Calculated properties

At the DFT-r2SCAN level, Ba3MgTe2O9 (space group P-3m1) shows a shear modulus of 72.0 GPa, a Young's modulus of 181 GPa, a Poisson ratio of 0.26, a density of 6.44 g/cm³, a hydrostatic bulk modulus of 123 GPa and a universal anisotropy index of 0.17.
According to DFT-r2SCAN, SrY2GeN4 (space group Cmcm) has an elastic constant (C44) of 61.5 GPa, an elastic constant (C55) of 92.8 GPa and an elastic constant (C66) of 78.8 GPa.
According to DFT (LDA), a (010) slab of NiCu4Al2 (space group Cm) (8.9 Å film) (remark: doubtful: it includes the strain energy of another functional's geometry) has a surface energy of 1.98 J/m².
According to DFT-r2SCAN, Y3AlS6 (space group Cmc21) has a largest Pockels coefficient of 2.03 pm/V, a largest n3r of 27.9 pm/V and a largest n3r over the permittivity along the field of 2.27 pm/V.
At the DFT-r2SCAN level, Pb2O(SO4) (space group C2/m) shows an elastic constant (C44) of 7.1 GPa, an elastic constant (C55) of 25.7 GPa, an elastic constant (C66) of 14.4 GPa, an elastic constant (C15) of 5.1 GPa, an elastic constant (C25) of 4.7 GPa and an elastic constant (C35) of -14.8 GPa.
At the DFT-r2SCAN level, ZrFe3Ge2 (space group P6_3/mmc) shows a field gradient Vzz (Zr) of -4.57 ×10²¹ V/m², a field gradient's asymmetry (Zr) of 0.00, a quadrupole coupling size (Zr) of 19.5 MHz, a highest NQR line (Zr) of 5.84 MHz, a field gradient Vzz (Ge) of 3.69 ×10²¹ V/m² and a field gradient's asymmetry (Ge) of 0.00.
At the DFT-r2SCAN level, Mg4AuSn3 (space group P4/mmm) shows a width of hyperbolic range of 0.00 eV and a mean interband ε2 from 800 to 2500 nm of 31.
At the DFT-r2SCAN level, PdAu3Zn4 (space group Pmma) shows a mean Bader basin volume (Pd) of 17.2 Å³, a mean Bader basin volume (Au) of 19.7 Å³ and a mean Bader basin volume (Zn) of 11.3 Å³.
At the DFT-r2SCAN level, NaP7 (space group I4_1/acd) shows a hole mass (in the ab plane) of 6.8 m_e and a hole mass (along c) of 1.4 m_e.
According to r2SCAN + spin-orbit coupling, electrons in Al4GeO8 (space group C2/m) has a highest power factor over relaxation time (300 K) of 2.7 ×10¹⁰ W/(m K² s), a highest power factor over relaxation time (600 K) of 7.5 ×10¹⁰ W/(m K² s) and a highest power factor over relaxation time (900 K) of 13 ×10¹⁰ W/(m K² s).
At the DFT-HSE06 level, a (101) slab of BaMg2Sb2 (space group I4/mmm) (terminated by a half layer of Ba over Mg, from the bulk band edges) shows a surface electron affinity of 2.02 eV.
At the DFT-HSE06 level, KTl2VSe4 (space group I-42m) shows a theoretical least direct gap of 2.17 eV, a theoretical band gap with spin-orbit coupling of 2.13 eV and a theoretical least direct gap with spin-orbit coupling of 2.13 eV.
At the DFT-HSE06 level, CoRhAs2 (space group Pmc21) shows a theoretical band gap of 0.00 eV.
According to r2SCAN+rVV10, ordered Sr0.5Ca0.5Te2 (space group P4/nbm) (at 300 K) has a frequency below which heat is carried (50%) of 39 cm-1 and a frequency below which heat is carried (90%) of 79 cm-1.
According to BLYP, hawleyite (CdS) has a formation energy of -0.71 eV per atom. Experimentally, it has a formation enthalpy of -148 kJ/mol, or -0.765 eV per atom (at 298 K, by oxide melt solution calorimetry).
At the r2SCAN+rVV10 level, Ru2Si (001) [Pnma] covered by In (001) [I4/mmm] shows a work of separation of 2.35 J/m², a shortest distance across of 2.58 Å and a contact potential of -0.67 eV.
According to HISS+SOC, BaTiO3 (space group C2/m) has a theoretical smallest direct gap of 6.233 eV. When BaTiO3 (tetragonal, P4mm) is measured, the smallest direct gap is 3.05 eV (single crystal, 298 K, from k^2 extrapolation, optical absorption edge).
At the DD-RSH-CAM level, a lithium atom occupying a strontium lattice site (LiSr) in SrSnO3 (space group Imma) (remark: The perfect crystal gains by a distortion that a defect or a carrier set off in another calculation, so it is probably unstable at 0 K, and these numbers are for the undistorted form) shows a zero phonon line (electron capture at charge 0) of 2.91 eV, a relaxation energy (electron capture at charge 0) of 1.34 eV, a mean phonon energy (electron capture at charge 0) of 49 meV, a lower bound on the Huang Rhys factor (electron capture at charge 0) of 27.1, a classical barrier to nonradiative capture (electron capture at charge 0) of 0.46 eV and an emission peak if radiative (electron capture at charge 0) of 1.57 eV.
According to DFT-r2SCAN, Nb15Mo (space group Cmmm) has a formation energy of -0.01 eV per atom.
At the DFT-HSE06 level, SnZn3TeSe3 (space group Pm) (remark: without LO-TO splitting) shows a highest zone-center phonon frequency of 223 cm⁻¹.
At the DFT-HSE06 level, a chromium atom occupying a zinc lattice site (CrZn) in monoclinic ZnSiO3 pyroxene (site 4e at 0 0.77 0.25) shows a transition level above valence band (+2/+1) of 0.71 eV, a transition level below conduction band (+2/+1) of 4.83 eV, a transition level above valence band (+1/0) of 3.07 eV and a transition level below conduction band (+1/0) of 2.47 eV.
According to r2SCAN + spin-orbit coupling, Pb2V2O5(SeO3)2 (space group P-1) has a valence spin splitting of 0.00 meV, a valence spin splitting coefficient α of 0.00 eV Å, a conduction spin splitting of 0.00 meV and a conduction spin splitting coefficient α of 0.00 eV Å.
At the r2SCAN, against HSE06's band edges level, a vanadium atom occupying an indium lattice site in calcite-type InBO3 shows a defect's donor level, below the conduction-band bottom of 2.56 eV, a defect's acceptor level, above the valence-band top of 4.27 eV and a defect's deepest level, from the nearer band edge of 2.14 eV.
According to DFT-r2SCAN, ScMgIrPt (space group P4mm) has a shear modulus of 73.5 GPa, a Young's modulus of 190 GPa, a Poisson ratio of 0.30, a density of 11.8 g/cm³, a hydrostatic bulk modulus of 155 GPa and a universal anisotropy index of 0.26.